First-principles data

[HSE06] Sn1 Te2 [P-3m1, #164] (remark: doubtful: it includes the strain energy of another functional's geometry): E_form = -0.08 eV per atom
[rev-vdW-DF2] ottemannite Sn2S3 [Pnma]: V/N = 23.7 A^3/atom; vs expt.: volume = 23.34 Å³/atom (diffraction)
[HSE06] ordered Cd0.25Zn0.75S0.75Te0.25 [Cm, #8], under uniaxial strain of +1.5% in the [100] direction: V/N = 23.5 A^3/atom
[r2SCAN+rVV10 with HSE06 band edges] monolayer BiOBr on Al(100) (remark: this method failed a lab check: a barrier's change between two contacts, against spectra): E_F − E_v at the interface = 3.418 eV
[PBEsol] Ir1 Mg3 O6 [R-3, #148], (0001) in-plane biaxial strain of +2%, no out-of-plane cell relaxation: reflectivity R(λ = 589 nm) = 30.36 %, index of refraction at 589 nm = 1.507, extinction coefficient k at 589 nm = 1.540, index of refraction at 193 nm = 1.772, extinction coefficient k at 193 nm = 1.282
[r2SCAN] F6 Mg1 Ti1 [R-3, #148] (remark: doubtful: two programs disagree under PBEsol): unit-cell parameter a = 5.239 Å, c-axis length = 13.34 Å
[r2SCAN] Au3 Nb13 [Pmmm, #47]: interband imaginary permittivity ε″ at 0.5 eV = 141, interband imaginary permittivity ε″ at 0.75 eV = 90, interband imaginary permittivity ε″ at 1 eV = 73, interband imaginary permittivity ε″ at 1.25 eV = 53, interband imaginary permittivity ε″ at 1.5 eV = 42, interband imaginary permittivity ε″ at 2 eV = 31
[r2SCAN] β-pyrochlore RbOs2O6 (remark: The state that began with all its spins parallel has lost its moments, and lies 56 meV per spin above this order in r2SCAN, which is far less than parallel spins do in the model. So its spins don't follow the model, and none of these values can be relied on): average spin moment m_s per Os site including the moments it induces = 1.33 μB
[r2SCAN+SOC] CdHg2Zn3Se6 [Pmm2], neutral Hg vacancy (site 2 of 2), 24-atom cell: calculated largest gap near E_F = 0.800 eV, calculated highest occupied to lowest unoccupied eigenvalue gap = 0.000 eV
[PBEsol] LiGaTi2O6 [Cm]: magnetization M = 0.00 Bohr magnetons per atom
[r2SCAN+U] Ba2 Cu2 Fe1 O6 [C2/m, #12]: 2p orbital population per O atom (occupied states) = 5.2, DOS-weighted average of E − E_F over occupied O 2p states = -2.70 eV
[r2SCAN] Ru3GaGe2 [P-3m1]: V/N = 13.5 A^3/atom
[HSE06] B2 Cr1 O6 Y1 [R-3, #148]: calculated E_g = 4.84 eV
[r2SCAN] As3 Hf1 Y2 [P-3m1, #164]: perceptual lightness L* = 65, CIELAB a* = -3, b* = -5, CIE 1976 a,b chroma = 6
[r2SCAN+U and HSE06] Cr1 O8 S2 Sn1 [C2/m, #12] (remark: has imaginary modes): high-frequency dielectric constant ε_∞ = 3.10, refractive index n = 1.76, birefringence Δn = 0.027, electronic zero-frequency reflectivity R(0) = 0.076, optical polarizability = 15.9 Å³ per formula unit, highest infrared-active longitudinal optical mode frequency = 1285 cm⁻¹
[r2SCAN+rVV10] bismuthinite (Bi2S3), neutral S vacancy, S-rich chemical potential, lattice site 4c, frac. coords. [0.38, 0.25, 0.56]: formation enthalpy = 1.89 eV
[r2SCAN] gamma2-Mn5Al8 [R3m]: first moment of the normalized manganese partial phonon density of states = 199 cm⁻¹, first moment of the normalized aluminum partial phonon density of states = 258 cm⁻¹
[r2SCAN] As1 Mg2 O6 Sb1 [Cmcm, #63]: V/N = 13.0 A^3/atom
[rMS-RPBEl] Fe1 Hf1 Pd6 [P4/mmm, #123]: DOS near E_F (about ±0.2 eV) = 0.467 states/eV per atom, degree of spin polarisation around E_F = -14.85 %, maximum local spin moment = 3.526 μB
[r2SCAN] Ge1 Ir1 Mg1 Rh1 [F-43m, #216]: Rh 4d PDOS at E_F (states/eV/Rh atom) = 0.64, Ir 5d PDOS at E_F (states/eV/Ir atom) = 0.46, Ge 4s PDOS at E_F (states/eV/Ge atom) = 0.051, Ge 4p PDOS at E_F (states/eV/Ge atom) = 0.20
[mTASK] Be1 S1 Te3 Zn3 [R3m, #160]: electron effective mass = 0.27 mₑ
[r2SCAN+rVV10] C9H10NO12Tb [P-1]: mean Bader charge on nitrogen atoms = -1.35 e, mean Bader charge on hydrogen atoms = 0.59 e, mean Bader charge on terbium atoms = 2.32 e, mean Bader charge on carbon atoms = 0.92 e, mean Bader charge on oxygen atoms = -1.27 e
[HSE06+D3] S [C2/c]: V/N = 28.1 A^3/atom; vs expt.: S (Fddd): volume = 25.52 Å³/atom (diffraction)
[r2SCAN] Fe1 Ni1 Sb2 Zr2 [R3m, #160], evaluated at temperature T = 600 K: κ_ph ∥ a = 7.7 W/(m K), lattice thermal conductivity along [010] = 7.7 W/(m K), c-axis phonon thermal conductivity k_ph = 7.9 W/(m K)